Computed values

- Tl₂ZnI₄ [No. 4]: r2SCAN+rVV10 B/G ratio 2.76, speed of longitudinal sound waves 1.95 km s⁻¹, shear-wave speed cs 0.96 km s⁻¹, average sound velocity 1.08 km s⁻¹, Debye temp. 95 K, κL,min 0.19 W m-1 K-1
- PtAu₃ [No. 166], (112̄0) face, 7.1-Å-thick slab: DFT (r2SCAN) γ_surf 1.34 J m⁻²
- ZrSn₂F₈ [No. 12]: r2SCAN+rVV10 average QTAIM atomic volume of Zr 9.9 Å3, average QTAIM atomic volume of Sn 22.4 Å3, average QTAIM atomic volume of F 16.0 Å3
- C₆H₆AgBF₄N₄ [No. 7]: r2SCAN+rVV10 effective mass of electrons 2.80 m₀
- Y₂OS₂ [No. 12]: DFT (r2SCAN) modulus of elasticity in shear 31 GPa, Young's modulus of elasticity 82 GPa
- ordered Mg₀.₅Zn₀.₅Se [No. 122]: SevenNet-0 (machine-learned potential) bulk modulus 51 GPa
- Cs₅SbS₄Br₂ [No. 38]: r2SCAN+rVV10 heat of formation -1.37 eV per atom
- Al(111)/TaSi₂(101̄1): r2SCAN+rVV10 W_sep 2.52 J m⁻², min(W_sep, 2γ_metal) 2.06 J m⁻², angle of contact 0 °, interfacial separation 1.73 Å
- CaZnSbH [No. 156]: DFT (r2SCAN) splitting of the top two valence bands 0.00 eV
- PbAuCl₃ [No. 14]: r2SCAN+rVV10 heat of formation -0.96 eV per atom
- Ti₆Rh₅Au [No. 71]: DFT (r2SCAN) average Ti Bader charge 1.38 e, average Rh Bader charge -1.37 e, average Au Bader charge -1.45 e
- Nb₅Mo₄Pt [No. 123]: DFT (r2SCAN) closest Nb–Mo contact distance 2.74 Å, closest Nb–Pt contact distance 2.82 Å
- C13H14N2O3S [P-1]: r2SCAN+rVV10 C45 -0.4 GPa, C46 0.7 GPa, C56 3.4 GPa
- C12H14N10O [P-1]: r2SCAN+rVV10 average C Bader charge 0.75 e, average H Bader charge 0.38 e, average O Bader charge -1.24 e, average N Bader charge -1.31 e
- Pr2(CO3)3 [I213]: DFT (r2SCAN) heat of formation -2.41 eV per atom [observed: Pr2(CO3)3 (phase not stated): formation enthalpy -768 kcal/mol, or -2.38 eV/atom (single crystal, 298 K)]
- In₃Al₂GaN₅Sb [No. 8], lattice fixed to that of In₃Al₂GaN₅As: DFT (r2SCAN) avg. NN distance rNN 2.035 Å, mean Sb-site bond distance (CN = 4) 2.571 Å
- ordered Mo₀.₂₅W₀.₇₅S₂ [No. 44]: GFN1-xTB (tight binding) effective mass of electrons 0.77 m₀
- Ni₉CuGe₂ [No. 123]: DFT (r2SCAN) modulus of the germanium nuclear quadrupole coupling e²Qq/h 0.808 MHz, max. NQR freq. (Ge) 0.135 MHz
- Ca₂CuAu₃ [No. 69]: DFT (r2SCAN) λ_dip (reflectance) 700 nm, reflectivity at the bottom of the spectral dip 48 %
- GaAl3As4 [Cm], Ge substituting for Ga (site 1 of 2), 1 in 4: hybrid DFT (HSE06) computed highest occupied to lowest unoccupied eigenvalue gap 0.000 eV
- FePt3 [P4/mmm]: DFT (PBEsol) (remark: not the ground state) net magnetic moment μ 0.87 Bohr magnetons per atom [observed: Fe0.25Pt0.75 (alloy, Fm-3m): saturation moment per atom 0.94 μB (4.2 K, magnetization)]
- Zr₂PdZn [No. 139]: DFT (r2SCAN) Zr 4d partial density of states at the Fermi level per eV per Zr atom 1.51, Pd 4d partial density of states at the Fermi level per eV per Pd atom 0.34, Zn 3d partial density of states at the Fermi level per eV per Zn atom 0.022
- TiCu₂Pt [No. 123]: DFT (PBEsol) near-Fermi-level density of states (DOS, window half-width ≈ 0.2 eV) 1.289 states/eV per atom, mean magnitude of the group velocity on the Fermi surface 2.371 10⁵ m/s, spin polarisation near the Fermi level 1.18 %, maximum local spin moment 0.142 Bohr magnetons
- BiPt₂Te₃ [No. 164]: r2SCAN+rVV10 main component Vzz of the EFG tensor at Bi 24.0 ×10²¹ V/m², Bi quadrupolar asymmetry parameter ηQ 0.00, modulus of the bismuth nuclear quadrupole coupling e²Qq/h 245 MHz, max. NQR freq. (Bi) 40.8 MHz, main component Vzz of the EFG tensor at Te -4.65 ×10²¹ V/m², Te quadrupolar asymmetry parameter ηQ 0.32
- Ta₄CoSi [No. 124]: DFT (r2SCAN) computed Eg (with SOC) 0.00 eV
- LaPtAs [No. 194]: DFT (r2SCAN) CIELAB lightness 71, CIELAB a* (+ red, − green) 6, b* 0.00, CIELAB chroma 6
- C₁₇H₁₆O [No. 4]: r2SCAN+rVV10 electron occupation of the 2p subshell per carbon atom 2.9, occupied C 2p band center relative to the valence band maximum -5.10 eV, electron occupation of the 1s subshell per hydrogen atom 0.7, occupied H 1s band center relative to the valence band maximum -5.99 eV, electron occupation of the 2p subshell per oxygen atom 4.2, occupied O 2p band center relative to the valence band maximum -4.99 eV
- NaYSiS₄ [No. 4]: DFT (r2SCAN) E_hull 0.0 meV per atom, E_coh per atom 4.66 eV per atom, D_calc 2.81 g/cm^3
- ScZrIn₃ [No. 14]: DFT (r2SCAN) electron occupation of the 5p subshell per indium atom 2.2, indium 5p band centre (filled states only, Fermi level at zero) -2.76 eV
- Tm(SO₄)(OH) [No. 14]: hybrid DFT (HSE06) (remark: 4f levels left out) computed VBM–CBM gap 7.78 eV
- CuSiAsS [No. 160], absolute temperature 600 K: DFT (r2SCAN) κ_lat (a axis) 7.1 W m-1 K-1, κL along b 7.1 W m-1 K-1, lattice thermal conductivity along the c axis 4.8 W m-1 K-1
- Pd₅Sn [No. 12], under biaxial strain of +3% in the (010) plane: OFR2 near-Fermi-level density of states (DOS, window half-width ≈ 0.2 eV) 0.737 states/eV per atom